Crystal	Symmetry	Case	expt.	Functional	Result
PX-phase PTO	-	temperature: 300	PbTiO3 (P4mm): thermal conductivity 2 W/(m K) (single crystal)	r2SCAN meta-GGA	lattice thermal conductivity κ$_L$ in the c direction at 300 K from the phonon BTE with the r2SCAN functional 2.77 W m-1 K-1
Ru2ZrGe	Fm-3m	temperature: 300	-	r2SCAN meta-GGA	lattice thermal conductivity κ$_L$ in the c direction at 300 K from the phonon BTE with the r2SCAN functional 18.56 W m-1 K-1; lattice thermal conductivity enhancement on isotopic purification at 300 K (r2SCAN) 24.8 %
CdHg$_2$K$_2$S$_4$	Pbcn, No. 60	temperature: 300	-	r²SCAN+rVV10	lattice thermal conductivity κ$_L$ in the c direction at 300 K from the phonon BTE with the r2SCAN functional 0.66 W m-1 K-1
AgGaTe$_3$Zn	I$\bar{4}$2d, No. 122	temperature: 300	-	r²SCAN+rVV10	lattice thermal conductivity κ$_L$ in the c direction at 300 K from the phonon BTE with the r2SCAN functional 2.06 W m-1 K-1
CuAu-ordered Ga$_{0.5}$Al$_{0.5}$N	P$\bar{4}$m2, No. 115	temperature: 300, grain: 20	-	r2SCAN meta-GGA	lattice thermal conductivity κ$_L$ in the c direction at 300 K from the phonon BTE with the r2SCAN functional 118.61 W m-1 K-1
chalcopyrite magnesium silicon nitride	-	temperature: 300, grain: 20	MgSiN2 (Pna21): thermal conductivity 23 W/(m K) (polycrystal, 300 K)	r2SCAN meta-GGA	lattice thermal conductivity κ$_L$ in the c direction at 300 K from the phonon BTE with the r2SCAN functional 58.51 W m-1 K-1
AgGa5S8	P-42m	-	-	r2SCAN meta-GGA	lattice thermal conductivity κ$_L$ in the c direction at 300 K from the phonon BTE with the r2SCAN functional 1.36 W m-1 K-1